DFT results

Be [P6₃/mmc], at 6 GPa by PET-OMAD-S (machine-learned potential) => entropy at 298.15 K 8.162 J/(mol K); vs experimental value: Be (Mg type, P63/mmc) at ambient pressure: standard entropy 9.54 J/(mol K) (298 K)
PrIr2B2 [Fddd] by PBEsol, quasi-harmonic to first order, at constant pressure => isobaric heat capacity Cp at room temperature (PBEsol) 105.0 J/(mol K)
K₂Nb₃Tc₃Te₆ [P6̄] by PET-MAD, harmonic, at constant volume, on a structure that the potential relaxed and DFT didn't => harmonic heat capacity at 298 K by a learned potential 336 J/(mol K)
GaAl2PAs2 [Cm] by DFT-PBEsol => lowest Γ-point phonon frequency excluding acoustic modes (imaginary reported as negative) 83.82 cm-1, mean high-frequency relative permittivity 10.13, orientation-averaged linear thermal expansion coefficient αL(300 K) 3.794 ×10⁻⁶ K⁻¹, Grüneisen parameter at room temperature 0.522, heat capacity at constant pressure (300 K) 132.24 J/(mol K), entropy at 298.15 K 165.96 J/(mol K)
VW [Pm3̄m] by DFT-PBEsol => orientation-averaged linear thermal expansion coefficient αL(300 K) 5.775 ×10⁻⁶ K⁻¹, Grüneisen parameter at room temperature 1.681, heat capacity at constant pressure (300 K) 47.10 J/(mol K), entropy at 298.15 K 57.36 J/(mol K)
TaP [I4₁md] by DFT-PBEsol => lowest Γ-point phonon frequency excluding acoustic modes (imaginary reported as negative) 144.1 cm-1, orientation-averaged linear thermal expansion coefficient αL(300 K) 5.031 ×10⁻⁶ K⁻¹, Grüneisen parameter at room temperature 1.423, heat capacity at constant pressure (300 K) 43.30 J/(mol K), entropy at 298.15 K 48.04 J/(mol K)
Ni3CoO4 [R-3m] by harmonic phonons (r2SCAN+U, with PBE+U's Born charges) => upper limit over lower limit of the lowest-frequency gap in the r2SCAN+U phonon spectrum (set to 1 without a gap) 1, E_ZPE (r²SCAN+U) 59.2 meV atom⁻¹, S_vib (298 K, r2SCAN+U) 152.0 J/(mol K), harmonic isochoric heat capacity at 298 K from r2SCAN with a Hubbard U correction 162.4 J/(mol K)
Zr₆RuSn₂ [P6̄2m] by PBEsol, harmonic, at constant volume => constant-volume heat capacity at 298 K (PBEsol, harmonic approximation) 215.1 J/(mol K)
AlB2-type ZrB2 [P6/mmm] by PET-OMAD-S (machine-learned potential) => orientation-averaged linear thermal expansion coefficient αL(300 K) 6.002 ×10⁻⁶ K⁻¹, Grüneisen parameter at room temperature 1.448, heat capacity at constant pressure (300 K) 50.22 J/(mol K), entropy at 298.15 K 38.19 J/(mol K); vs experimental value: linear thermal expansion coefficient 5.69 10⁻⁶/K (298 to 773 K), heat capacity 11.53 cal/(mol K) (single crystal, 298.15 K), standard entropy 35.9 J/(mol K) (298 K)
Li2PtIn [F-43m] by DFT-PBEsol => lowest Γ-point phonon frequency excluding acoustic modes (imaginary reported as negative) 137.2 cm-1, orientation-averaged linear thermal expansion coefficient αL(300 K) 15.11 ×10⁻⁶ K⁻¹, Grüneisen parameter at room temperature 1.548, heat capacity at constant pressure (300 K) 92.36 J/(mol K), entropy at 298.15 K 127.28 J/(mol K)
LaRh₆Si₄ [P6̄m2] by PBEsol, harmonic, at constant volume => constant-volume heat capacity at 298 K (PBEsol, harmonic approximation) 246 J/(mol K)
D022 TaAl₃ by DFT-PBEsol => orientation-averaged linear thermal expansion coefficient αL(300 K) 8.786 ×10⁻⁶ K⁻¹, Grüneisen parameter at room temperature 1.564, heat capacity at constant pressure (300 K) 89.28 J/(mol K), entropy at 298.15 K 96.16 J/(mol K); vs experimental value: linear thermal expansion coefficient 11.7 10⁻⁶/K
TiNb3C4 [Pm-3m] by DFT-PBEsol => orientation-averaged linear thermal expansion coefficient αL(300 K) 5.303 ×10⁻⁶ K⁻¹, Grüneisen parameter at room temperature 1.762, heat capacity at constant pressure (300 K) 146.40 J/(mol K), entropy at 298.15 K 124.72 J/(mol K)
Cs2PbMnF6 [Fm-3m] by r2SCAN+U, quasi-harmonic to first order, at constant pressure, with the electrons' part, if any => isobaric heat capacity Cp at room temperature from r2SCAN with a Hubbard U correction 239 J/(mol K)
NaPd₂In [I4/mmm] by a learned potential, harmonic, at constant volume, on a structure that the potential relaxed and DFT didn't => harmonic heat capacity at 298 K by a learned potential 94.8 J/(mol K)
hcp Y [P6₃/mmc], at 1 GPa by DFT-PBEsol => lowest Γ-point phonon frequency excluding acoustic modes (imaginary reported as negative) 89.12 cm-1, orientation-averaged linear thermal expansion coefficient αL(300 K) 6.194 ×10⁻⁶ K⁻¹, Grüneisen parameter at room temperature 0.597, heat capacity at constant pressure (300 K) 25.68 J/(mol K), entropy at 298.15 K 44.11 J/(mol K); vs experimental value: Y (P63/mmc) at ambient pressure: Grüneisen parameter 0.89, standard entropy 44.4 J/(mol K) (298.15 K, evaluated compilation); Y (hcp, P63/mmc) at ambient pressure: linear thermal expansion coefficient 10.6 10⁻⁶/K (298 K); Y (hexagonal, P63/mmc) at ambient pressure: heat capacity 26.53 J/(mol K)